crystal & symmetry & lab value & method & result \\
\hline
Y₄ZnPSe₂ & P2/m & - & r²SCAN & single-crystal elastic constant C11 118 GPa; single-crystal elastic constant C12 40.3 GPa; single-crystal elastic constant C13 57.8 GPa; single-crystal elastic constant C22 135 GPa; single-crystal elastic constant C23 54.8 GPa; single-crystal elastic constant C33 112 GPa \\
Ni₇(TeO₃)₆Cl₂ & R-3 & - & r²SCAN+U & single-crystal elastic constant C15 -3.4 GPa \\
Sr₄PdZn & C2/c & - & r²SCAN & single-crystal elastic constant C44 4.6 GPa; single-crystal elastic constant C55 8.6 GPa; single-crystal elastic constant C66 0.2 GPa; single-crystal elastic constant C15 0.4 GPa; single-crystal elastic constant C25 2.8 GPa; single-crystal elastic constant C35 3.2 GPa \\
C₁₅H₁₂O₂ & P2₁ & - & r²SCAN+rVV10 & single-crystal elastic constant C11 17.2 GPa; single-crystal elastic constant C12 9.1 GPa; single-crystal elastic constant C13 8.4 GPa; single-crystal elastic constant C22 16.6 GPa; single-crystal elastic constant C23 9.0 GPa; single-crystal elastic constant C33 25.1 GPa \\
Cu₃Zn₂Al & Cmmm & - & r²SCAN & single-crystal elastic constant C11 242 GPa; single-crystal elastic constant C12 38.8 GPa; single-crystal elastic constant C13 131 GPa; single-crystal elastic constant C22 242 GPa; single-crystal elastic constant C23 130 GPa; single-crystal elastic constant C33 144 GPa \\
La2PdCuGe4 & Amm2 & - & r²SCAN & single-crystal elastic constant C11 139 GPa; single-crystal elastic constant C12 58.5 GPa; single-crystal elastic constant C13 80.3 GPa; single-crystal elastic constant C22 128 GPa; single-crystal elastic constant C23 69.7 GPa; single-crystal elastic constant C33 156 GPa \\
LaGa₂ & I4₁/amd & - & r²SCAN & single-crystal elastic constant C11 120 GPa; single-crystal elastic constant C12 54.0 GPa; single-crystal elastic constant C13 36.9 GPa; single-crystal elastic constant C33 170 GPa; single-crystal elastic constant C44 58.6 GPa; single-crystal elastic constant C66 60.1 GPa \\
VMo₂Si₆ & C222 & - & r²SCAN & single-crystal elastic constant C11 419 GPa; single-crystal elastic constant C12 69.0 GPa; single-crystal elastic constant C13 103 GPa; single-crystal elastic constant C22 418 GPa; single-crystal elastic constant C23 96.6 GPa; single-crystal elastic constant C33 473 GPa \\
Tl₃Ga₉O₂S₁₃ & P-6 & - & r²SCAN & single-crystal elastic constant C11 62.3 GPa; single-crystal elastic constant C12 32.1 GPa; single-crystal elastic constant C13 19.7 GPa; single-crystal elastic constant C33 83.9 GPa; single-crystal elastic constant C44 16.5 GPa \\
CaSn(PO₄)₂ & C2/m & - & r²SCAN & single-crystal elastic constant C11 121 GPa; single-crystal elastic constant C12 52.3 GPa; single-crystal elastic constant C13 32.2 GPa; single-crystal elastic constant C22 242 GPa; single-crystal elastic constant C23 64.8 GPa; single-crystal elastic constant C33 127 GPa \\
NaFe2(HPO4)(PO4) & P-1 & - & r²SCAN+U & single-crystal elastic constant C24 6.4 GPa; single-crystal elastic constant C25 -1.0 GPa; single-crystal elastic constant C26 9.4 GPa; single-crystal elastic constant C34 1.2 GPa; single-crystal elastic constant C35 -8.5 GPa; single-crystal elastic constant C36 1.4 GPa \\
BiMnSnO₆ & Pc & - & r²SCAN+U & single-crystal elastic constant C11 193 GPa; single-crystal elastic constant C12 126 GPa; single-crystal elastic constant C13 159 GPa; single-crystal elastic constant C22 190 GPa; single-crystal elastic constant C23 156 GPa; single-crystal elastic constant C33 337 GPa \\
NbN & Fm-3m & C11 = 608 GPa (295 K, neutron scattering), C12 = 134 GPa (295 K, neutron scattering), C44 = 117 GPa (295 K, neutron scattering) & r²SCAN & single-crystal elastic constant C11 703 GPa; single-crystal elastic constant C12 137 GPa; single-crystal elastic constant C44 73.7 GPa \\
CoNiSi₄ & R-3m & - & r²SCAN & single-crystal elastic constant C11 325 GPa; single-crystal elastic constant C12 131 GPa; single-crystal elastic constant C13 109 GPa; single-crystal elastic constant C33 347 GPa; single-crystal elastic constant C44 76.5 GPa; single-crystal elastic constant C14 -28.3 GPa \\
Pd₆P & P2₁/c & - & r²SCAN & single-crystal elastic constant C44 11.7 GPa; single-crystal elastic constant C55 44.1 GPa; single-crystal elastic constant C66 40.7 GPa; single-crystal elastic constant C15 -1.2 GPa; single-crystal elastic constant C25 3.8 GPa; single-crystal elastic constant C35 -2.4 GPa \\
CuAgZn₆ & Pmm2 & - & r²SCAN & single-crystal elastic constant C11 199 GPa; single-crystal elastic constant C12 81.2 GPa; single-crystal elastic constant C13 73.1 GPa; single-crystal elastic constant C22 149 GPa; single-crystal elastic constant C23 81.6 GPa; single-crystal elastic constant C33 159 GPa \\
BaLa₅Sb₆ & C2/m & - & r²SCAN+rVV10 & single-crystal elastic constant C46 18.1 GPa \\
Na₂VO₂(PO₄) & P2₁/c & - & r²SCAN & single-crystal elastic constant C11 61.0 GPa; single-crystal elastic constant C12 27.4 GPa; single-crystal elastic constant C13 17.4 GPa; single-crystal elastic constant C22 51.0 GPa; single-crystal elastic constant C23 19.3 GPa; single-crystal elastic constant C33 32.3 GPa \\
Ta₂PtS₇ & C2/m & - & r²SCAN+rVV10 & single-crystal elastic constant C46 -11.2 GPa \\
BiSn₃S₆ & P2₁/m & - & r²SCAN+rVV10 & single-crystal elastic constant C46 11.8 GPa \\
BaSr₁₂Ag₆ & Im-3 & - & r²SCAN & single-crystal elastic constant C11 30.2 GPa; single-crystal elastic constant C12 8.9 GPa; single-crystal elastic constant C44 6.0 GPa \\
Pt₂In₃ & P-3m1 & - & r²SCAN & single-crystal elastic constant C11 181 GPa; single-crystal elastic constant C12 102 GPa; single-crystal elastic constant C13 92.8 GPa; single-crystal elastic constant C33 218 GPa; single-crystal elastic constant C44 51.1 GPa; single-crystal elastic constant C14 -3.8 GPa \\
CaLa₂Te₄ & I-42d & - & r²SCAN+rVV10 and r²SCAN & single-crystal elastic constant C11 99.1 GPa; single-crystal elastic constant C12 23.0 GPa; single-crystal elastic constant C13 25.6 GPa; single-crystal elastic constant C33 91.0 GPa; single-crystal elastic constant C44 20.7 GPa; single-crystal elastic constant C66 22.3 GPa \\
Ca3GeN3 & R-3 & - & r²SCAN & single-crystal elastic constant C15 -5.3 GPa \\